SrZnSn(PO4)2 (space group P-1) / r²SCAN shifted to the HSE06 gap / direct optical absorption onset E_onset at 1 μm⁻¹ 4.53 eV / computed blueshift of the absorption onset from the bandgap 0.01 eV / direct optical absorption onset E_onset at 10 μm⁻¹ 4.54 eV / direct absorption coefficient at 589 nm 0.00 per μm / ideal solar cell efficiency for a 0.5 μm thick absorber with direct absorption only 0.0 %
Sr4Sn3O10 (space group I4/mmm) / DFT-r2SCAN / m* of holes parallel to the (001) plane 3.2 mₑ / effective mass of holes in the c direction 1.7 mₑ
YMn2Al5 (space group I4/mmm) / DFT-r2SCAN / net magnetization 0.00 Bohr magnetons per atom
La2CdPtO6 (space group P21/c) / DFT-r2SCAN / hole mass along the b-axis 1.9 mₑ / mh* (10° from a) 2.1 mₑ / hole effective mass at 10 degrees from the direction perpendicular to the ab plane 2.6 mₑ
LiHgRhF6 (space group P-31c) / DFT-r2SCAN / density-of-states mass of conduction electrons 5.2 mₑ / effective density of states in the conduction band at room temperature 3e+20 per cm³ / energy difference between the first and second conduction bands 0.40 eV / effective hole mass 9.9 mₑ / hole density-of-states effective mass 17 mₑ / effective DOS Nv (T = 300 K) 1.7e+21 per cm³
MoN (space group Pm-3m) / DFT-r2SCAN / computed bandgap energy 0.00 eV; vs measured: MoN (P63mc): band gap 0 eV (a metal, no gap)
CoPtPd2 (space group Pmmm) / PBEsol+DMFT / highest long-lived on-site d-electron moment in the paramagnetic (PM) phase 1.823 μ_B / maximum equal-time d-shell moment 1.982 μ_B
Zr4CoGa (space group P4/mcc) / DFT-PBEsol / density of electronic states g(E) within roughly 0.4 eV on either side of the Fermi level 1.255 states/eV per atom
La4SiAs2 (space group I-42d) / r²SCAN+rVV10 / reflectance at a wavelength of 450 nm 40 % / reflectance at a wavelength of 550 nm 33 % / reflectance at a wavelength of 633 nm 34 % / reflectance at a wavelength of 650 nm 37 %
TiV2C2 (space group Immm) / DFT-r2SCAN / maximum phonon frequency 720 cm⁻¹ / centroid of the phonon DOS 429 cm⁻¹ / Debye temperature θD from the average phonon frequency 824 K / max. phononic bandgap width 225 cm⁻¹ / zero-point energy 79.9 meV/atom / isochoric specific heat capacity (298 K) 0.500 J/g·K
MgHg3S4 (space group P3m1), +6.75% shear strain between [1-100] and [0001] / DFT-PBEsol (remark: without LO-TO splitting) / highest optical phonon frequency at Γ 336 cm⁻¹
a-Sn0.71Ga0.29O1.86 / r²SCAN+rVV10 (remark: a learned potential made the glass) / harmonic specific heat at 500 K 0.471 J/g·K / harmonic specific heat at 600 K 0.488 J/g·K
Be2PN3 (space group Cmc21), Mn incorporated on the Be sublattice, in the growth that favours it most / r²SCAN with HSE06 band edges / formation energy (EF = Eg/2) 2.01 eV
SrP (space group P-62m), at 600 K / r²SCAN+rVV10 / a-axis lattice thermal conductivity of a single 100 nm grain 2.0 W/mK / b-axis κph within one 100 nm crystallite 2.0 W/mK / c-axis κph within one 100 nm crystallite 2.1 W/mK
Co13Ni2 (space group P-1) / DFT-r2SCAN / ΔHf 0.01 eV per atom
C14H18Cl2N6O6Pd (space group P-1) / r²SCAN+rVV10 / Pd 4d electron count per atom (filled states) 8.7 / occupied Pd 4d band centre relative to the VBM -1.53 eV / C 2p electron count per atom (filled states) 2.7 / occupied C 2p band centre relative to the VBM -5.70 eV / O 2p electron count per atom (filled states) 4.2 / occupied O 2p band centre relative to the VBM -4.38 eV
CuFeSe4 (space group P21/c) / r²SCAN + SOC / Fe orbital magnetic moment (spin quantization axis along b) 0.066 μ_B
Ca3AuZn (space group C2/m) / DFT-r2SCAN / Drude plasma frequency 3.35 eV / root-mean-square Fermi velocity 4.27 ×10⁵ m/s / λ × ρ0 20.4 ×10⁻¹⁶ Ω m² / minimum unscreened plasma frequency 3.17 eV / largest principal value of ωp 3.57 eV / product of resistivity and electron mean free path along the most favourable axis 18.7 ×10⁻¹⁶ Ω m²
wurtzite AlN, Sn diffusing interstitially, +4 charge state / DFT-HSE06 (remark: r2SCAN's barrier changed by -0.40 eV from the smaller supercell to the larger, so it may not be converged in the cell's size; In r2SCAN a form with the displaced host atom further from the guest, or the host further rearranged, lies up to 0.5 eV below the lowest compact form) / migration energy for two-dimensional diffusion in the (0 0 1) plane 2.66 eV
Cd4Se3S (space group Pmn21), Cd vacancy, site 2a at 0 0.16 0 / r²SCAN+rVV10 with HSE06 band edges (remark: further charges may be stable) / zero-phonon line energy E_ZPL for capture of an electron by the defect with charge -1 0.70 eV / lattice relaxation energy for electron capture by the -1 charge state 0.52 eV / average phonon energy for electron capture in charge state -1 13 meV / lower bound on the Huang–Rhys factor S for electron capture in charge state -1 40.8 / classical energy barrier to non-radiative electron capture by the defect in charge state -1 0.02 eV
Ag2ZnF5 (space group Cmcm) / DFT-r2SCAN / Drude plasma frequency 1.45 eV / root-mean-square Fermi velocity 2.37 ×10⁵ m/s / λ × ρ0 55.2 ×10⁻¹⁶ Ω m² / minimum unscreened plasma frequency 0.11 eV / largest principal value of ωp 2.50 eV / product of resistivity and electron mean free path along the most favourable axis 18.6 ×10⁻¹⁶ Ω m²
Re3Ti in contact with amorphous Al2O3 / r²SCAN with HSE06 band edges (remark: a learned potential made the glass; doubtful) / Schottky barrier height for holes 4.46 eV
AgZnGa5 (space group C2/c) / DFT-r2SCAN / first-neighbor distance r(Ag–Ga) 2.62 Å / closest Ga–Ga contact distance 2.63 Å / first-neighbor distance r(Zn–Ga) 2.65 Å
K2Zr(BO3)2 (space group R-3m), B vacancy / r²SCAN with HSE06 band edges / zero-phonon line energy E_ZPL for capture of an electron by the defect with charge -2 2.67 eV / lattice relaxation energy for electron capture by the -2 charge state 1.41 eV / average phonon energy for electron capture in charge state -2 72 meV / lower bound on the Huang–Rhys factor S for electron capture in charge state -2 19.5 / classical energy barrier to non-radiative electron capture by the defect in charge state -2 0.28 eV / peak photon energy emitted if electron capture by the -2 charge state is radiative 1.26 eV